YScMn2Si2 [P4mm] by r2SCAN -> E_above_hull 33 meV per atom, energy of cohesion 4.63 eV per atom, total density of states (TDOS) at E_F 0.54 per eV per atom, γ_bare 7.62 mJ/(mol K²), ρ_calc 4.60 g/cm^3
CeAu2Al2 [P4/nmm] by r2SCAN -> constant-volume heat capacity at 50 K 51.0 J/(mol K), constant-volume heat capacity at 100 K 83.5 J/(mol K), constant-volume heat capacity at 200 K 109.5 J/(mol K), constant-volume heat capacity at 298 K 117.5 J/(mol K), constant-volume heat capacity at 600 K 123.0 J/(mol K), constant-volume heat capacity at 1000 K 124.0 J/(mol K)
SrFeF5 [C2/c] by r2SCAN+U -> vibrational entropy S_vib at T = 50 K 20.3 J/(mol K), vibrational entropy S_vib at T = 100 K 61.6 J/(mol K), vibrational entropy S_vib at T = 200 K 135.8 J/(mol K), vibrational entropy S_vib at T = 298 K 191.8 J/(mol K), vibrational entropy S_vib at T = 600 K 304.5 J/(mol K), vibrational entropy S_vib at T = 1000 K 391.3 J/(mol K)
MoS2 (molybdenum disulfide) [P4_2/mnm] by PBEsol+DMFT -> Sommerfeld coefficient γ 5.166 mJ/(mol K²)
SrTe2F10 [C2/c] by r2SCAN+rVV10 -> constant-volume heat capacity at 50 K 74 J/(mol K), constant-volume heat capacity at 100 K 150 J/(mol K), constant-volume heat capacity at 200 K 237 J/(mol K), constant-volume heat capacity at 298 K 276 J/(mol K), constant-volume heat capacity at 600 K 309 J/(mol K), constant-volume heat capacity at 1000 K 318 J/(mol K)
(10-10)-oriented ScNi2Sb surface [P6_3/mmc], film thickness 7.2 Å by PBEsol+DMFT -> Sommerfeld coefficient γ 7.884 mJ/(mol K²)
monoclinic gadolinium niobate (GdNbO4) by r2SCAN -> static bulk modulus 140 GPa, C_p(300 K) 117.0 J/(mol K), mass-specific heat capacity at 300 K 0.373 J g⁻¹ K⁻¹; vs observed: bulk modulus 164 GPa (powder, high-pressure X-ray diffraction)
V4ZnGaN2 [P-6m2] by r2SCAN -> E_above_hull 36 meV per atom, energy of cohesion 4.88 eV per atom, total density of states (TDOS) at E_F 0.49 per eV per atom, γ_bare 9.28 mJ/(mol K²), ρ_calc 6.56 g/cm^3
AgAu2Zn2 [P4/mbm] by r2SCAN -> E_above_hull 30 meV per atom, energy of cohesion 2.70 eV per atom, total density of states (TDOS) at E_F 0.26 per eV per atom, γ_bare 3.00 mJ/(mol K²), ρ_calc 12.66 g/cm^3, E_form (SOC) -0.174 eV per atom
La3IrSi2 [Pnma] by r2SCAN -> E_above_hull 21 meV per atom, energy of cohesion 5.57 eV per atom, total density of states (TDOS) at E_F 0.32 per eV per atom, γ_bare 4.50 mJ/(mol K²), ρ_calc 7.04 g/cm^3, E_form (SOC) -0.859 eV per atom
YSc4In5 [P4/mmm] by r2SCAN -> E_above_hull 15 meV per atom, energy of cohesion 3.78 eV per atom, total density of states (TDOS) at E_F 0.57 per eV per atom, γ_bare 13.4 mJ/(mol K²), ρ_calc 6.07 g/cm^3
Mg3InN [Pm-3m] by r2SCAN -> E_above_hull 99 meV per atom, energy of cohesion 2.89 eV per atom, total density of states (TDOS) at E_F 0.26 per eV per atom, γ_bare 3.05 mJ/(mol K²), ρ_calc 4.04 g/cm^3
V2WMn3 [P4/mmm] by r2SCAN -> E_above_hull 105 meV per atom, energy of cohesion 4.55 eV per atom, total density of states (TDOS) at E_F 0.69 per eV per atom, γ_bare 9.78 mJ/(mol K²), ρ_calc 9.35 g/cm^3, E_form (SOC) -0.051 eV per atom
PdCu4Zn15 [P4/mmm] by r2SCAN -> E_above_hull 41 meV per atom, energy of cohesion 2.20 eV per atom, total density of states (TDOS) at E_F 0.20 per eV per atom, γ_bare 9.4 mJ/(mol K²), ρ_calc 8.41 g/cm^3
Nb4InC2Bi [P-6m2] by r2SCAN -> E_above_hull 102 meV per atom, energy of cohesion 6.09 eV per atom, total density of states (TDOS) at E_F 0.42 per eV per atom, γ_bare 7.92 mJ/(mol K²), ρ_calc 9.16 g/cm^3, E_form (SOC) -0.373 eV per atom
Y2CoGeO6 [P2_1/c] by r2SCAN+U -> vibrational entropy S_vib at T = 50 K 8 J/(mol K), vibrational entropy S_vib at T = 100 K 39 J/(mol K), vibrational entropy S_vib at T = 200 K 117 J/(mol K), vibrational entropy S_vib at T = 298 K 186 J/(mol K), vibrational entropy S_vib at T = 600 K 338 J/(mol K), vibrational entropy S_vib at T = 1000 K 460 J/(mol K)
MoP [P-6m2], -2% biaxial strain in the (11-20) plane by PBEsol+DMFT -> Sommerfeld coefficient γ 2.044 mJ/(mol K²); vs observed: MoP (P-6m2): Sommerfeld coefficient 2.38 mJ/(mol K²) (from the heat capacity, on a single crystal)
Y3Ni2Cu9 [Immm] by PBEsol+DMFT at 600 K with a fixed double counting -> proportion of states on the magnetic ions at the poorer edge of the DMFT band gap, defined as 0 if the gap is absent or set by a broad band 0.00 %, electronic heat capacity coefficient by DMFT 16.0 mJ/(mol K²)
Lu4FeZn3 [P4/mmm] by PBEsol+DMFT -> Sommerfeld coefficient γ 16.776 mJ/(mol K²)
ZrNiSb [P-6m2] by r2SCAN -> E_above_hull 138 meV per atom, energy of cohesion 4.88 eV per atom, total density of states (TDOS) at E_F 0.75 per eV per atom, γ_bare 5.28 mJ/(mol K²), ρ_calc 8.08 g/cm^3, E_form (SOC) -0.587 eV per atom
Ruddlesden–Popper Sr3V2O7, at 3 GPa by PBEsol+DMFT -> Sommerfeld coefficient γ 17.57 mJ/(mol K²)
Co2Ni6Ir [C2/m] by r2SCAN -> E_above_hull 22 meV per atom, energy of cohesion 4.94 eV per atom, total density of states (TDOS) at E_F 0.86 per eV per atom, γ_bare 18.36 mJ/(mol K²), ρ_calc 11 g/cm^3, E_form (SOC) 0.004 eV per atom
Ti6C3O2 [C2/m], (110) surface, 4.3 Å film by PBEsol+DMFT -> Sommerfeld coefficient γ 22.64 mJ/(mol K²)
Sr3Pd4Zn4 [Immm] by r2SCAN -> E_above_hull 25 meV per atom, energy of cohesion 3.08 eV per atom, total density of states (TDOS) at E_F 0.38 per eV per atom, γ_bare 9.8 mJ/(mol K²), ρ_calc 6.48 g/cm^3
CrIrTe [Cmcm], +1.2% shear strain between [010] and [001] by PBEsol+DMFT -> Sommerfeld coefficient γ 3.426 mJ/(mol K²)
Y6Co2Pt [Immm] by r2SCAN -> E_above_hull 55 meV per atom, energy of cohesion 4.76 eV per atom, total density of states (TDOS) at E_F 0.81 per eV per atom, γ_bare 17.28 mJ/(mol K²), ρ_calc 6.50 g/cm^3, E_form (SOC) -0.330 eV per atom
RuCu3Ni5 [Imm2] by PBEsol+DMFT -> Sommerfeld coefficient γ 95.31 mJ/(mol K²)
FeB-type TiSi [Pnma] by PBEsol+DMFT -> Sommerfeld coefficient γ 1.352 mJ/(mol K²)
V8Ga [I4/mmm] by r2SCAN -> E_above_hull 34 meV per atom, energy of cohesion 4.56 eV per atom, total density of states (TDOS) at E_F 0.98 per eV per atom, γ_bare 20.79 mJ/(mol K²), ρ_calc 6.50 g/cm^3
MnAl6Si2 [P-62m] by r2SCAN -> E_above_hull 142 meV per atom, energy of cohesion 3.76 eV per atom, total density of states (TDOS) at E_F 0.28 per eV per atom, γ_bare 5.94 mJ/(mol K²), ρ_calc 3.27 g/cm^3
AcAu3Si [I4mm] by r2SCAN -> E_above_hull 0.0 meV per atom, energy of cohesion 4.38 eV per atom, total density of states (TDOS) at E_F 0.45 per eV per atom, γ_bare 5.25 mJ/(mol K²), ρ_calc 12.82 g/cm^3, E_form (SOC) -0.708 eV per atom
MgCoSn3 [C2/m] by r2SCAN -> E_above_hull 162 meV per atom, energy of cohesion 3.16 eV per atom, total density of states (TDOS) at E_F 0.36 per eV per atom, γ_bare 4.25 mJ/(mol K²), ρ_calc 6.72 g/cm^3, E_form (SOC) 0.085 eV per atom